r2SCAN gives MnVS3 in R-3 a ΔEf of -1.0 eV atom⁻¹.

r2SCAN gives AlGe2N3 in Pca21 a ΔEf of -0.5 eV atom⁻¹.

r2SCAN+rVV10 gives Ag2GaAsSe4 in I-4 a ΔEf of -0.2 eV atom⁻¹.

r2SCAN+rVV10 predicts that Ca3Nb2O8 in R-3m has a ΔEf of -3.1 eV atom⁻¹.

r2SCAN predicts that ReRuOsB6 in Pmn21 has a ΔEf of -0.3 eV atom⁻¹.

When GaRh (Pm-3m) is measured, the formation enthalpy is -146.4 kJ/mol (powder, high-temperature direct synthesis calorimetry). LDA predicts that GaRh in P2_13, no. 198 (remark: doubtful: it includes the strain energy of another functional's geometry) has a ΔEf of -0.6 eV atom⁻¹.

r2SCAN+rVV10 predicts that Ba2DyS5Tl in Cmc2_1, no. 36 has a ΔEf of -1.9 eV atom⁻¹.

r2SCAN gives Al8DyFe4 in I4/mmm, no. 139 a ΔEf of -0.4 eV atom⁻¹.

PBEsol gives Li4HCl2Br in P2/m a ΔEf of -1.4 eV atom⁻¹.

PBE predicts that AsISe in P2_1/c, no. 14 has a ΔEf of -0.2 eV atom⁻¹.

r2SCAN predicts that NbRu2Ta3 in Cmmm, no. 65 has a ΔEf of -0.4 eV atom⁻¹.

r2SCAN predicts that NOZr4 in C2/c, no. 15 has a ΔEf of -1.6 eV atom⁻¹.